According to HSE06 hybrid DFT, monoclinic Na$_{2}$O$_{3}$Se in #14 has a theoretical smallest direct band-gap energy E$_{g}$,dir of 5.75 eV and a theoretical SOC-corrected band gap of 5.68 eV. According to HSE06 hybrid DFT, rhombohedral F$_{6}$Fe$_{3}$O$_{6}$Sb$_{4}$ in #160 has a theoretical smallest direct band-gap energy E$_{g}$,dir of 1.84 eV and a theoretical SOC-corrected band gap of 1.80 eV. According to HSE06 hybrid DFT, rhombohedral FrCmS$_{2}$ in #166 has a theoretical smallest direct band-gap energy E$_{g}$,dir of 2.95 eV and a theoretical SOC-corrected band gap of 2.70 eV. In the lab, CdS (sphalerite, F-43m) shows a band gap of 2.42 eV (298 K). According to r²SCAN+rVV10, hexagonal CdS in #186 has a theoretical smallest direct band-gap energy E$_{g}$,dir of 1.54 eV. According to HSE06 hybrid DFT, rhombohedral CdF$_{6}$K$_{4}$ in #167 has a theoretical smallest direct band-gap energy E$_{g}$,dir of 6.95 eV and a theoretical SOC-corrected band gap of 6.83 eV. At the HSE06 hybrid DFT level, tetragonal Mg$_{4}$N$_{5}$Pu in #87 shows a theoretical smallest direct band-gap energy E$_{g}$,dir of 2.28 eV. According to HSE06 hybrid DFT, monoclinic LiCm$_{2}$RuO$_{6}$ in #14 has a theoretical smallest direct band-gap energy E$_{g}$,dir of 2.36 eV. According to PBE0, tetragonal BaNd$_{2}$O$_{5}$Zn in #140 (remark: 4f levels left out) has a theoretical smallest direct band-gap energy E$_{g}$,dir of 5.48 eV. According to HSE06 hybrid DFT, monoclinic C$_{5}$H$_{5}$CuN$_{6}$O in #14 has a theoretical smallest direct band-gap energy E$_{g}$,dir of 1.35 eV and a theoretical SOC-corrected band gap of 1.25 eV. According to DFT (PBEsol), tetragonal KO$_{5}$Sr$_{2}$V in #140 has a theoretical smallest direct band-gap energy E$_{g}$,dir of 1.67 eV. At the HSE06 hybrid DFT level, V2S9 in C2/c shows a theoretical smallest direct band-gap energy E$_{g}$,dir of 2.37 eV. According to HSE06 hybrid DFT, Bi4MnSe7 in Cm has a theoretical smallest direct band-gap energy E$_{g}$,dir of 1.31 eV. According to r²SCAN+rVV10, monoclinic C$_{5}$H$_{7}$N$_{9}$ in #7 has a theoretical smallest direct band-gap energy E$_{g}$,dir of 3.63 eV. When Al2SiO5 (Pnma) is measured, the band gap is 9.1 eV (single crystal, XPS valence edge plus core-level electron energy loss onset). According to HSE06 hybrid DFT, sillimanite (Al2SiO5) in Pnma has a theoretical smallest direct band-gap energy E$_{g}$,dir of 7.23 eV and a theoretical SOC-corrected band gap of 7.07 eV. At the HSE06 hybrid DFT level, MgAs2O6 in P-31m shows a theoretical smallest direct band-gap energy E$_{g}$,dir of 5.41 eV. According to HSE06 hybrid DFT, Ac2ZnCrO6 in P4/mmm has a theoretical smallest direct band-gap energy E$_{g}$,dir of 1.95 eV and a theoretical SOC-corrected band gap of 1.76 eV. At the HSE06 hybrid DFT level, tetragonal Be$_{4}$CdTe$_{5}$ in #82 shows a theoretical smallest direct band-gap energy E$_{g}$,dir of 3.30 eV. Experimentally, ZnO (wurtzite, P63mc) has a band gap of 3.37 eV (bulk). According to r2SCAN meta-GGA, ZnO in P63mc has a theoretical smallest direct band-gap energy E$_{g}$,dir of 1.18 eV. At the HSE06 hybrid DFT level, tetragonal N$_{4}$Na$_{2}$PTa in #82 shows a theoretical smallest direct band-gap energy E$_{g}$,dir of 4.40 eV, a theoretical SOC-corrected band gap of 4.05 eV and a theoretical direct band gap with SOC of 4.37 eV. According to HISS, orthorhombic GdO$_{3}$Sc (with r2SCAN cell and atomic positions) has a theoretical smallest direct band-gap energy E$_{g}$,dir of 7.12 eV. At the HSE06 hybrid DFT level, monoclinic LaNiO$_{6}$Te in #5 shows a theoretical smallest direct band-gap energy E$_{g}$,dir of 2.54 eV and a theoretical SOC-corrected band gap of 2.40 eV. At the GW (G0W0@r²SCAN) level, cubic BiRhTi in #216 shows a theoretical smallest direct band-gap energy E$_{g}$,dir of 1.64 eV, a QP weight at the VBM of 0.70, a quasi-particle pole strength at the conduction band bottom of 0.67, a theoretical SOC-corrected band gap of 0.99 eV and a theoretical direct band gap with SOC of 1.60 eV. According to HSE06 hybrid DFT, orthorhombic Ag$_{4}$Bi$_{2}$O$_{5}$ in #52 has a theoretical smallest direct band-gap energy E$_{g}$,dir of 3.01 eV, a theoretical SOC-corrected band gap of 2.86 eV, a volumetric mass density of 8.03 g/cm3 and an energy above the convex hull of competing phases of 10 meV per atom. At the HSE06 hybrid DFT level, Na2LaAg(BO3)2 in P21/c shows a theoretical smallest direct band-gap energy E$_{g}$,dir of 4.66 eV and an energy above the convex hull of competing phases of 15 meV per atom. At the HSE06 hybrid DFT level, SrMg2As2 in P-3m1 shows a theoretical smallest direct band-gap energy E$_{g}$,dir of 2.34 eV and a theoretical SOC-corrected band gap of 1.85 eV. According to HSE06 hybrid DFT, monoclinic HKO$_{5}$Si$_{2}$ in #12 has a theoretical smallest direct band-gap energy E$_{g}$,dir of 6.72 eV. According to HSE06 hybrid DFT, trigonal Ge$_{2}$MgO$_{8}$Sr$_{3}$ in #164 has a theoretical smallest direct band-gap energy E$_{g}$,dir of 5.65 eV and a theoretical SOC-corrected band gap of 5.65 eV. According to r²SCAN+rVV10, SiC3H9Cl in P21/m has a theoretical smallest direct band-gap energy E$_{g}$,dir of 6.38 eV. At the HSE06 hybrid DFT level, triclinic C$_{8}$H$_{5}$Br$_{3}$FNO in #2 shows a theoretical smallest direct band-gap energy E$_{g}$,dir of 3.70 eV and a theoretical SOC-corrected band gap of 3.66 eV. In the lab, La2O7Sn2 (Fd-3m) shows a band gap of 4.5 eV (pyrochlore). At the HSE06 hybrid DFT level, pyrochlore La$_{2}$O$_{7}$Sn$_{2}$ shows a theoretical smallest direct band-gap energy E$_{g}$,dir of 4.48 eV, a volumetric mass density of 6.80 g/cm3 and an energy above the convex hull of competing phases of -112 meV per atom. At the HSE06 hybrid DFT level, monoclinic CuIrS$_{2}$ in #10 shows a theoretical smallest direct band-gap energy E$_{g}$,dir of 1.23 eV, a theoretical SOC-corrected band gap of 1.06 eV and a theoretical direct band gap with SOC of 1.29 eV. At the HSE06 hybrid DFT level, tetragonal O$_{6}$Pd$_{2}$Rh in #136 shows a theoretical smallest direct band-gap energy E$_{g}$,dir of 0.48 eV.